crystal  symmetry  system  method  remark  average volume per atom [Å3/atom]  experiment
Ti2WAl  P4/mmm  -  r2SCAN  -  16  -
orthorhombic YRu$_2$AsP  Fmm2  -  HSE06  -  16  -
double perovskite Ba$_2$ScTaO$_6$  -  -  PBEsol  -  14  -
orthorhombic Li$_4$Bi$_2$O  Cmmm  -  vdW-DF3-opt2  -  17  -
trigonal NiCu$_4$In$_3$  P3m1  -  MACE-MPA-0 (machine-learned potential)  doubtful: it relaxed to a cell whose proportions differ from the given one's by over 8%  17  -
orthorhombic Ca$_2$Au$_3$Bi  Pmm2  -  r2SCAN  -  24  -
Hf3Ni4Bi4  I-42m  -  r2SCAN  -  21  -
Cu2FeSc3O7  R3m  -  HSE06  -  12  -
tetragonal CaZn$_2$Al$_2$  I4/mmm  -  r2SCAN+D4  -  19  -
monoclinic Tl$_3$ScPu$_2$Se$_6$  C2/m  -  r2SCAN+rVV10  -  28  -
AlAs  -  -  HSE06+D3  -  22  volume = 22.67 Å³/atom (diffraction)
rhombohedral MgB$_2$GeO$_6$  R$\bar{3}$  pressure: 8 GPa  r2SCAN  -  8  -
wurtzite CdO  -  -  r2SCAN  -  16  CdO (Fm-3m): volume = 12.94 Å³/atom (diffraction)
rhombohedral GaCrTi$_3$Se$_8$  R3m  -  r2SCAN  -  22  -
monoclinic MgAl$_2$Br$_8$  C2/c  -  r2SCAN+rVV10  -  30  -
tetragonal CaCuTeF  P4/nmm  (001) plane strained biaxially by +1.5%  LAK  -  20  -